First-principles data

With r²SCAN+rVV10, we obtain for Cs2Y7CBr18 in R-3 a site moments (C) of -0.06 μB. Calculations on Y2HfGe2 in P4/mbm with r2SCAN yield a site moments (Hf) of 0.07 μB. With r2SCAN, we obtain for Zr4CoZn in P4/mcc a site moments (Co) of 0.40 μB. With r2SCAN, we obtain for HfCuAl in Imma a site moments (Hf) of 0.49 μB and a site moments (Cu) of 0.06 μB. With r²SCAN+U, we obtain for Tl2NiFeF6 in I4/mmm a site moments (Ni) of -1.75 μB and a site moments (Fe) of 3.45 μB. With r2SCAN, we obtain for Sr3La in P63/mmc a site moments (Sr) of 0.11 μB and a site moments (La) of 0.50 μB. With r2SCAN, we obtain for NiCu3 in R-3m a site moments (Ni) of 0.42 μB. Calculations on CoPd5 in P-62m with r2SCAN yield a site moments (Co) of 2.43 μB. With r2SCAN, we obtain for SrPdCr2O8 in P-3 a site moments (Pd) of 1.17 μB and a site moments (Cr) of 0.11 μB. Calculations on Mn2P3O10 in P21/m with r²SCAN+U yield a site moments (Mn) of 3.81 μB. With r2SCAN, we obtain for MnNi4 in I4/m a site moments (Mn) of 3.56 μB and a site moments (Ni) of 0.78 μB. Experiment gives Ni0.8Mn0.2 (alloy) an ordered moment of 0.98 μB (for Mn, 96 K, in 20 kOe field, neutron diffuse scattering). Experiment gives Ni0.8Mn0.2 (alloy, Fm-3m) an ordered moment of 0.3 μB (for Ni, polarized-neutron diffuse scattering). Calculations on Pu2(SO4)3 in C2/c with r²SCAN+U yield a site moments (Pu) of 4.43 μB.